[DFT-r2SCAN] α-bismuth ferrite: volume = 12.4 Å³/atom [experimental value: volume = 12.47 Å³/atom (295 K, diffraction)]
[PBEsol+D3(BJ)] KRbBr₂F₂ (space group Cmcm), biaxial ε_∥ = +1.5%, (100) plane: volume = 24.1 Å³/atom